DFT results

## silver on the hydrogen-passivated, 2-atomic-plane-thick silicon film on the (110) face of GaP
DFT (PBEsol) results
common logarithm of the midgap density of states (DOS): 13.33 per eV and cm²
work of separation: 0.319 J m⁻²

## YbSnO3 (R-3)
r2SCAN meta-GGA results
maximum atomic magnetic moment μ_max: 0.23 μ_B
magnetization: 0.00 T
absolute spin polarisation at the Fermi level: 0.0 %

## La2V2C3 (C2/m)
r2SCAN meta-GGA results
density ρ: 6.16 g/cm3
energy relative to competing phases: 38 meV/atom
cohesive energy: 6.15 eV per atom
DOS at the Fermi level: 0.56 per eV per atom

## Zr6CO (P312)
DFT (PBE) results
remark: doubtful: it includes the strain energy of another functional's geometry
mixing energy relative to Zr3O and Zr3C in the P6322 structure: -28.55 meV/atom

## TiTa2Al (P4/mmm), same cell size and shape as TiW2Al
r2SCAN meta-GGA results
average DOS within approximately ±0.2 eV of the Fermi level: 0.976 states/eV per atom
Fermi-surface average of vF: 3.123 10⁵ m/s
intraband plasma frequency ωp (isotropic average): 4.766 eV
Drude plasma frequency for light polarized in the basal plane: 4.414 eV
intraband plasma frequency ωp (E ∥ c): 5.402 eV
orientation-averaged ρλ product: 8.420 10⁻¹⁶ Ω m²

## YFe2Co3 (P6/mmm), double counting: fixed, kelvin: 1200
PBEsol+DMFT at 1200 K with a fixed double counting results
relative DMFT spectral weight of the magnetic ions at the poorer gap edge (taken as 0 for no gap or a gap set by a wide band): 0.0 %

## Ag5Au3Sn4O12 (P-62m), (11-22) surface
r2SCAN meta-GGA results
γ_surf: 0.90 J m⁻²

## ZrSiS (P4/nmm)
r2SCAN meta-GGA results
imaginary part of the interband dielectric function averaged over 800–2500 nm: 10.8
⟨σ_abs⟩/V over the 700–1350 nm band for a small sphere in H₂O: 5.9 μm² per μm³
⟨σ_abs⟩/V over the 400–700 nm band for a small sphere in H₂O: 11.7 μm² per μm³

## UOTe (P4/nmm)
r2SCAN+rVV10 results
bulk modulus: 87 GPa

## CuRe2O8 (C2/m)
r2SCAN+rVV10 results
mean atomic volume: 14.6 Å^3/atom

## KZn2Sb2 (P-3m1)
r2SCAN meta-GGA results
enthalpy of formation: -0.30 eV per atom

## rock-salt KI
PBE+D3(BJ) results
remark: without LO-TO splitting
ω_max(Γ): 108 cm⁻¹
observed: KI (Fm-3m): highest zone-centre phonon 101 cm⁻¹ (film, far-infrared transmission)

## BeTe (F-43m), +2.25% (001) biaxial strain, out-of-plane dimension fixed
DFT (PBEsol) results
minimum optical phonon frequency ω_min at the Γ point (imaginary modes negative): 442.7 cm⁻¹
relative permittivity εr (electronic contribution, averaged over directions): 7.465
mean long-wavelength refractive index: 2.732
birefringence (ne − no): -0.027
observed: unstrained BeTe (F-43m): refractive index 2.65 (at 589 nm); unstrained BeTe (zinc blende, F-43m): electronic permittivity 7 (298 K, infrared reflection)

## cubic perovskite TlMnCl3 (Pm-3m)
r2SCAN linear response results
linear-response magnon bandwidth W: 22 meV
paramagnetic Curie temperature θp from linear-response theory: -225 K
spin-wave speed c from linear-response exchange parameters: 9.5 km s⁻¹
observed: Curie-Weiss temperature -231 K (powder, fit above 160 K)

## InCrF6 (Imma)
r2SCAN+U results
density ρ: 3.09 g/cm3
energy relative to competing phases: 26 meV/atom

## Y4SbP3 (Pm-3m)
r2SCAN+rVV10 results
remark: doubtful: it includes the strain energy of another functional's geometry
mixing energy relative to YSb and YP in the Fm-3m structure: 94.81 meV/atom